r2SCAN+U run on Sr2FeO4 in I4/mmm (remark: metallic, and in good metals electrons carry most of the heat) finished: electronic thermal conductivity by Wiedemann Franz at 300 K (PBEsol) = 12 W/(m K), bulk over shear modulus = 1.78, longitudinal sound speed = 6.45 km/s, transverse sound speed = 3.65 km/s, mean sound speed = 4.06 km/s, Debye temperature = 512 K, minimum lattice thermal conductivity = 1.4 W/(m K)
DFT-r2SCAN run on TaGa3 in I4/mmm (remark: metallic, and in good metals electrons carry most of the heat) finished: electronic thermal conductivity by Wiedemann Franz at 300 K = 26 W/(m K), bulk over shear modulus = 1.53, longitudinal sound speed = 5.08 km/s, transverse sound speed = 3.00 km/s, mean sound speed = 3.32 km/s, Debye temperature = 396 K, minimum lattice thermal conductivity = 0.99 W/(m K)
DFT-r2SCAN run on ordered Mg0.5Zn0.5Pt in P4/mmm (remark: metallic, and in good metals electrons carry most of the heat) finished: electronic thermal conductivity by Wiedemann Franz at 300 K = 180 W/(m K), bulk over shear modulus = 2.40, longitudinal sound speed = 4.36 km/s, transverse sound speed = 2.26 km/s, mean sound speed = 2.53 km/s, Debye temperature = 307 K, minimum lattice thermal conductivity = 0.82 W/(m K)
DFT-r2SCAN run on Nb2VB6 in P6/mmm (remark: metallic, and in good metals electrons carry most of the heat) finished: electronic thermal conductivity by Wiedemann Franz at 300 K (PBEsol) = 71 W/(m K), bulk over shear modulus = 1.32, longitudinal sound speed = 9.66 km/s, transverse sound speed = 5.93 km/s, mean sound speed = 6.55 km/s, Debye temperature = 946 K, minimum lattice thermal conductivity = 2.8 W/(m K)
DFT-r2SCAN run on Ti2AlSb3 in P-4m2 (remark: metallic, and in good metals electrons carry most of the heat) finished: electronic thermal conductivity by Wiedemann Franz at 300 K = 20 W/(m K), bulk over shear modulus = 1.36, longitudinal sound speed = 5.42 km/s, transverse sound speed = 3.31 km/s, mean sound speed = 3.65 km/s, Debye temperature = 398 K, minimum lattice thermal conductivity = 0.90 W/(m K)
DFT-r2SCAN run on HfPtAl in P-62m (remark: metallic, and in good metals electrons carry most of the heat) finished: electronic thermal conductivity by Wiedemann Franz at 300 K = 12 W/(m K), bulk over shear modulus = 3.75, longitudinal sound speed = 4.31 km/s, transverse sound speed = 1.91 km/s, mean sound speed = 2.16 km/s, Debye temperature = 248 K, minimum lattice thermal conductivity = 0.67 W/(m K)
DFT-r2SCAN run on Nb7V in I4/mmm (remark: metallic, and in good metals electrons carry most of the heat) finished: electronic thermal conductivity by Wiedemann Franz at 300 K (PBEsol) = 27 W/(m K), bulk over shear modulus = 4.82, longitudinal sound speed = 4.99 km/s, transverse sound speed = 2.01 km/s, mean sound speed = 2.28 km/s, Debye temperature = 261 K, minimum lattice thermal conductivity = 0.74 W/(m K)
DFT-r2SCAN run on Nb4SnB2S in P-6m2 (remark: metallic, and in good metals electrons carry most of the heat) finished: electronic thermal conductivity by Wiedemann Franz at 300 K = 31 W/(m K), bulk over shear modulus = 1.65, longitudinal sound speed = 6.49 km/s, transverse sound speed = 3.76 km/s, mean sound speed = 4.17 km/s, Debye temperature = 500 K, minimum lattice thermal conductivity = 1.3 W/(m K)
DFT-r2SCAN run on Y4RuCu3 in P4/mmm (remark: metallic, and in good metals electrons carry most of the heat) finished: electronic thermal conductivity by Wiedemann Franz at 300 K = 32 W/(m K), bulk over shear modulus = 2.12, longitudinal sound speed = 4.53 km/s, transverse sound speed = 2.44 km/s, mean sound speed = 2.72 km/s, Debye temperature = 296 K, minimum lattice thermal conductivity = 0.70 W/(m K)
DFT-r2SCAN run on SrMgGa2Al in I-4m2 (remark: metallic, and in good metals electrons carry most of the heat) finished: electronic thermal conductivity by Wiedemann Franz at 300 K = 52 W/(m K), bulk over shear modulus = 1.18, longitudinal sound speed = 5.26 km/s, transverse sound speed = 3.32 km/s, mean sound speed = 3.65 km/s, Debye temperature = 387 K, minimum lattice thermal conductivity = 0.84 W/(m K)
DFT-r2SCAN run on Ca2RuZn3 in R-3m (remark: metallic, and in good metals electrons carry most of the heat) finished: electronic thermal conductivity by Wiedemann Franz at 300 K = 18 W/(m K), bulk over shear modulus = 2.34, longitudinal sound speed = 4.62 km/s, transverse sound speed = 2.41 km/s, mean sound speed = 2.70 km/s, Debye temperature = 303 K, minimum lattice thermal conductivity = 0.75 W/(m K)
DFT-r2SCAN run on ordered Ta0.5Nb0.5B in Amm2 (remark: metallic, and in good metals electrons carry most of the heat) finished: electronic thermal conductivity by Wiedemann Franz at 300 K = 76 W/(m K), bulk over shear modulus = 1.31, longitudinal sound speed = 7.31 km/s, transverse sound speed = 4.50 km/s, mean sound speed = 4.97 km/s, Debye temperature = 659 K, minimum lattice thermal conductivity = 1.8 W/(m K)
DFT-r2SCAN run on Sc8C3N in R-3m (remark: metallic, and in good metals electrons carry most of the heat) finished: electronic thermal conductivity by Wiedemann Franz at 300 K = 25 W/(m K), bulk over shear modulus = 1.60, longitudinal sound speed = 7.22 km/s, transverse sound speed = 4.22 km/s, mean sound speed = 4.68 km/s, Debye temperature = 540 K, minimum lattice thermal conductivity = 1.3 W/(m K)
DFT-r2SCAN run on Nb3SiC in Cmcm (remark: metallic, and in good metals electrons carry most of the heat) finished: electronic thermal conductivity by Wiedemann Franz at 300 K = 19 W/(m K), bulk over shear modulus = 1.86, longitudinal sound speed = 7.34 km/s, transverse sound speed = 4.11 km/s, mean sound speed = 4.58 km/s, Debye temperature = 560 K, minimum lattice thermal conductivity = 1.5 W/(m K)
DFT-r2SCAN run on MgPt6Sn in P4/mmm (remark: metallic, and in good metals electrons carry most of the heat) finished: electronic thermal conductivity by Wiedemann Franz at 300 K = 26 W/(m K), bulk over shear modulus = 2.81, longitudinal sound speed = 4.27 km/s, transverse sound speed = 2.10 km/s, mean sound speed = 2.36 km/s, Debye temperature = 280 K, minimum lattice thermal conductivity = 0.75 W/(m K)
DFT-r2SCAN run on CaNiGe2Si in I4mm (remark: metallic, and in good metals electrons carry most of the heat) finished: electronic thermal conductivity by Wiedemann Franz at 300 K = 40 W/(m K), bulk over shear modulus = 2.13, longitudinal sound speed = 5.41 km/s, transverse sound speed = 2.91 km/s, mean sound speed = 3.24 km/s, Debye temperature = 373 K, minimum lattice thermal conductivity = 0.93 W/(m K)
DFT-r2SCAN run on ZrVB4 in P6/mmm (remark: metallic, and in good metals electrons carry most of the heat) finished: electronic thermal conductivity by Wiedemann Franz at 300 K = 83 W/(m K), bulk over shear modulus = 1.11, longitudinal sound speed = 10.1 km/s, transverse sound speed = 6.46 km/s, mean sound speed = 7.10 km/s, Debye temperature = 1017 K, minimum lattice thermal conductivity = 3.0 W/(m K)
DFT-r2SCAN run on Ta5Ge3 in I4/mcm, at 300 K (remark: metallic, and in good metals electrons carry most of the heat; the lattice part leaves out scattering by electrons, so may be too high) finished: electronic thermal conductivity by Wiedemann Franz at 300 K = 22 W/(m K), lattice thermal conductivity = 9.2 W/(m K), isotopically pure lattice thermal conductivity = 9.3 W/(m K), lattice thermal conductivity in 100 nm grains = 5.2 W/(m K), lattice thermal diffusivity = 3.9 mm²/s, isochoric heat capacity = 2.36 MJ/(m³ K), heat capacity weighted anharmonic linewidth percent of frequency = 0.46
DFT-r2SCAN run on WMn2B4 in Immm (remark: metallic, and in good metals electrons carry most of the heat) finished: electronic thermal conductivity by Wiedemann Franz at 300 K (PBEsol) = 61 W/(m K), bulk over shear modulus = 1.30, longitudinal sound speed = 7.69 km/s, transverse sound speed = 4.74 km/s, mean sound speed = 5.23 km/s, Debye temperature = 761 K, minimum lattice thermal conductivity = 2.3 W/(m K)
DFT-r2SCAN run on YPd in Pnma (remark: metallic, and in good metals electrons carry most of the heat) finished: electronic thermal conductivity by Wiedemann Franz at 300 K = 27 W/(m K), bulk over shear modulus = 3.20, longitudinal sound speed = 4.17 km/s, transverse sound speed = 1.96 km/s, mean sound speed = 2.21 km/s, Debye temperature = 234 K, minimum lattice thermal conductivity = 0.57 W/(m K)
DFT-r2SCAN run on MgNiGe in Pnma (remark: metallic, and in good metals electrons carry most of the heat) finished: electronic thermal conductivity by Wiedemann Franz at 300 K = 41 W/(m K), bulk over shear modulus = 2.36, longitudinal sound speed = 5.39 km/s, transverse sound speed = 2.81 km/s, mean sound speed = 3.14 km/s, Debye temperature = 379 K, minimum lattice thermal conductivity = 1.0 W/(m K)
DFT-r2SCAN run on alpha′-Ag3In in Pm-3m, at 300 K (remark: metallic, and in good metals electrons carry most of the heat; the lattice part leaves out scattering by electrons, so may be too high) finished: electronic thermal conductivity by Wiedemann Franz at 300 K = 130 W/(m K), lattice thermal conductivity = 1.9 W/(m K), isotopically pure lattice thermal conductivity = 1.9 W/(m K), lattice thermal conductivity in 100 nm grains = 1.7 W/(m K), lattice thermal diffusivity = 0.86 mm²/s, isochoric heat capacity = 2.22 MJ/(m³ K), heat capacity weighted anharmonic linewidth percent of frequency = 6.0
r2SCAN+rVV10 run on A7 P in R-3m, at 300 K (remark: metallic, and in good metals electrons carry most of the heat; the lattice part leaves out scattering by electrons, so may be too high) finished: electronic thermal conductivity by Wiedemann Franz at 300 K (r2SCAN) = 19 W/(m K), lattice thermal conductivity (a) = 32 W/(m K), lattice thermal conductivity (b) = 32 W/(m K), lattice thermal conductivity (c) = 10 W/(m K) [experiment: P (Cmce): thermal conductivity 28 W/(m K) (along c, 300 K, beam-offset time-domain thermoreflectance); P (P4): thermal conductivity 0.235 W/(m K) (300 K)]
DFT-r2SCAN run on ScNi4Cd in F-43m (remark: metallic, and in good metals electrons carry most of the heat) finished: electronic thermal conductivity by Wiedemann Franz at 300 K = 62 W/(m K), bulk over shear modulus = 2.09, longitudinal sound speed = 5.66 km/s, transverse sound speed = 3.06 km/s, mean sound speed = 3.42 km/s, Debye temperature = 430 K, minimum lattice thermal conductivity = 1.2 W/(m K)